- sodium thorium uranium selenide Na₂ThUSe₄ [P2/m]: HSE06 hybrid DFT theoretical band gap 0.00 eV
- strontium sulphide [R3m]: rSCAN theoretical band gap 2.96 eV; vs experimental value: SrS (Fm-3m): band gap = 4.32 eV (an indirect gap, at an unstated temperature)
- defect chalcopyrite zinc gallium selenide: r2SCANh theoretical band gap 2.58 eV; vs experimental value: band gap = 2.2 eV (defect chalcopyrite, 298 K, approximate)
- lithium vanadium chloride LiVCl₄ [C2/m]: HSE06 hybrid DFT theoretical band gap 2.76 eV
- MnNiAl2 [Pmma]: r2SCAN meta-GGA theoretical band gap 0.00 eV
- indium gallium arsenide InGaAs₂ [P3m1]: PBEsol0 theoretical band gap 1.09 eV; vs experimental value: Ga0.5In0.5As (alloy): band gap = 0.8 eV (polycrystal, 100 K, direct, n = 5e16 to 2.5e18 cm-3, photoconductivity)
- copper palladium arsenide CuPd₅As [P4/mmm]: optB88-vdW theoretical band gap 0.00 eV
- chromium tin sulfide Cr₂Sn₂S₅ [P2/c]: HSE06+D3 theoretical band gap 1.06 eV